First-principles data

Compound; Symmetry; Functional; Remark; Bulk modulus [GPa]; measured
stannite CuZn2InS4; -; DFT (r2SCAN); -; 76; -
PbTiF6; Fm-3m; HSEsol; -; 57; -
Ac2Ag3Al5; P4mm; DFT-PBEsol; -; 80; -
AgLi2LaBi2; P-3m1; optB86b-vdW; -; 46; -
Sr4Al5Zn; Amm2; DFT-PBEsol; doubtful: it relaxed to a cell whose proportions differ from the given one's by over 8%; 27; -
BaSeS3; P21/m; r2SCAN+rVV10; -; 28; -
Ni3InSnSe2; R-3m; r2SCAN+rVV10; -; 89; -
Li4W3O8; R3m; DFT-PBEsol; -; 140; -
C18H20N2NiO4; P-1; r2SCAN+rVV10; -; 13; -
scheelite-type barium molybdate; -; r2SCAN+U; -; 63; bulk modulus 56 GPa (scheelite, high-pressure synchrotron powder X-ray diffraction)
ZrSe5; Cmcm; r2SCAN+rVV10; -; 30; -
ScNiCu2; Pmmn; DFT (r2SCAN); -; 131; -
Cu7Zn4Al; P-1; DFT (r2SCAN); -; 138; -
zinc-blende GaN; F-43m; r2SCAN+rVV10; -; 200; GaN (wurtzite, P63mc): bulk modulus 187 GPa (high-pressure X-ray diffraction)
RuNi3Al4; P4/mmm; hybrid DFT (HSE06); -; 185; -
Fe9Ga7O24; P1; r2SCAN+U; -; 192; -
CoFe3Al8N12; P3m1; DFT (r2SCAN); -; 192; -
ferroelectric rubidium dihydrogen phosphate; -; DFT (r2SCAN); -; 27; -
Sr2Pt3Sn; R-3m; DFT (r2SCAN); -; 105; -
Ag2MgGeSe4; P-42m; r2SCAN+rVV10; -; 55; -
Bi2P4O13; C2/c; DFT (r2SCAN); -; 51; -
NiPd4; I4/mmm; DFT (r2SCAN); -; 187; -
KZnBe3F9; P-6c2; DFT (r2SCAN); -; 53; -
Ti2AuSi2; P4/mbm; DFT (r2SCAN); -; 158; -
B5O3N3; Cc; DFT (r2SCAN); -; 82; -
BaLaAgSe3; Cmcm; r2SCAN+rVV10; -; 46; -
ThAu2Sn; P63/mmc; DFT (r2SCAN); -; 110; -
LiC6; P6/mmm; DFT (r2SCAN); -; 161; -
NaBiO3 (sodium bismuthate); R3c; DFT (r2SCAN); -; 109; -
Mg3SbN; Pm-3m; r2SCAN+rVV10; -; 88; -
TaNbZnNi; P4mm; PET-OMat-S (machine-learned potential); -; 160; -
Sc3Ge; P21/m; DFT (r2SCAN); -; 67; -